Task: estimate the self-consistent phonons (a learned potential corrected by r2SCAN, on DFT's structure as the potential relaxed it when warm) result for BiRbF4 (R-3m) (temperature: 300).
Answer: SCPH phonon free energy at room temperature using a machine-learned potential corrected to r2SCAN -24.6 meV atom⁻¹, SCPH phonon entropy S_ph(300 K) from an ML potential with an r²SCAN correction 206.4 J/(mol K) and onset temperature of phonon stability (SCPH, ML potential corrected to r²SCAN) 0.0 K

Q: What does self-consistent phonons (a learned potential corrected by r2SCAN, on DFT's structure as the potential relaxed it when warm) give for KSbF6 (Ia-3) (temperature: 300)?
A: The SCPH phonon free energy at room temperature using a machine-learned potential corrected to r2SCAN is 2.2 meV atom⁻¹, the SCPH phonon entropy S_ph(300 K) from an ML potential with an r²SCAN correction is 231.2 J/(mol K) and the anharmonicity measure σ^A at room temperature without zero-point motion (SCPH, r2SCAN-corrected potential) is 0.32.

Task: estimate the self-consistent phonons (a learned potential corrected by r2SCAN, on DFT's structure as the potential relaxed it when warm) result for MgAcGeH (P-6m2) (temperature: 300).
Answer: SCPH phonon free energy at room temperature using a machine-learned potential corrected to r2SCAN 11.5 meV atom⁻¹, SCPH phonon entropy S_ph(300 K) from an ML potential with an r²SCAN correction 112.8 J/(mol K) and onset temperature of phonon stability (SCPH, ML potential corrected to r²SCAN) 0.0 K

Task: estimate the self-consistent phonons (a learned potential corrected by r2SCAN, on DFT's structure as the potential relaxed it when warm) result for Ca3SiO (R-3m) (temperature: 300).
Answer: SCPH phonon free energy at room temperature using a machine-learned potential corrected to r2SCAN -0.8 meV atom⁻¹ and SCPH phonon entropy S_ph(300 K) from an ML potential with an r²SCAN correction 137.5 J/(mol K)

Task: estimate the self-consistent phonons (a learned potential corrected by r2SCAN, on DFT's structure as the potential relaxed it when warm) result for SrScSiH (P-6m2) (temperature: 300).
Answer: SCPH phonon free energy at room temperature using a machine-learned potential corrected to r2SCAN 20.3 meV atom⁻¹, SCPH phonon entropy S_ph(300 K) from an ML potential with an r²SCAN correction 101.6 J/(mol K) and onset temperature of phonon stability (SCPH, ML potential corrected to r²SCAN) 0.0 K

Q: What does self-consistent phonons (a learned potential corrected by r2SCAN, on DFT's structure as the potential relaxed it when warm) give for ScCuTe2 (P21/m) (temperature: 300)?
A: The SCPH phonon free energy at room temperature using a machine-learned potential corrected to r2SCAN is -42.9 meV atom⁻¹, the SCPH phonon entropy S_ph(300 K) from an ML potential with an r²SCAN correction is 158.4 J/(mol K), the onset temperature of phonon stability (SCPH, ML potential corrected to r²SCAN) is 0.0 K and the anharmonicity measure σ^A at room temperature without zero-point motion (SCPH, r2SCAN-corrected potential) is 0.27.

Task: estimate the self-consistent phonons (a learned potential corrected by r2SCAN, on DFT's structure as the potential relaxed it when warm) result for NaBF4 (sodium tetrafluoroborate) (I-42m) (temperature: 300).
Answer: SCPH phonon free energy at room temperature using a machine-learned potential corrected to r2SCAN 42.2 meV atom⁻¹, SCPH phonon entropy S_ph(300 K) from an ML potential with an r²SCAN correction 133.8 J/(mol K) and onset temperature of phonon stability (SCPH, ML potential corrected to r²SCAN) 0.0 K
When NaBF4 (Cmcm) is measured, the standard entropy is 145.3 J/(mol K) (298.15 K, evaluated compilation).

Task: estimate the self-consistent phonons (a learned potential corrected by r2SCAN, on DFT's structure as the potential relaxed it when warm) result for Nb6Sr3Si4O26 (P31m) (temperature: 300).
Answer: SCPH phonon free energy at room temperature using a machine-learned potential corrected to r2SCAN 47.8 meV atom⁻¹, SCPH phonon entropy S_ph(300 K) from an ML potential with an r²SCAN correction 757 J/(mol K), onset temperature of phonon stability (SCPH, ML potential corrected to r²SCAN) 0.0 K and anharmonicity measure σ^A at room temperature without zero-point motion (SCPH, r2SCAN-corrected potential) 0.25